Simulation summary

Task: estimate the r2SCAN meta-GGA result for TiW2Al6 [C222].
Answer: density of electronic states g(E) within roughly 0.2 eV on either side of the Fermi level 0.716 states/eV per atom

Task: estimate the DFT (PBEsol) result for CaYIr4 [F-43m] (+3% biaxial strain in the (001) plane, other dimensions held).
Answer: density of electronic states g(E) within roughly 0.2 eV on either side of the Fermi level 0.932 states/eV per atom, E_strained − E_unstrained 40.06 meV per atom and half-trace of the in-plane stress tensor (compression negative) 11.35 GPa

Task: estimate the r2SCAN+SOC result for the (010) face of HfRhSi [Pnma] (7.8 Å thin film).
Answer: density of electronic states g(E) within roughly 0.2 eV on either side of the Fermi level 0.770 states/eV per atom

Task: estimate the DFT (PBEsol) result for VMn2Al [Fm-3m] (remark: doubtful).
Answer: density of electronic states g(E) within roughly 0.2 eV on either side of the Fermi level 0.721 states/eV per atom, ⟨vF⟩ 2.216 10⁵ m/s, spin polarisation near the Fermi level -90.72 % and max. atomic spin moment ms 1.325 Bohr magnetons
In experiments on it, the ordered moment is 1.5 μB (for Mn, give or take 0.3, by neutron diffraction).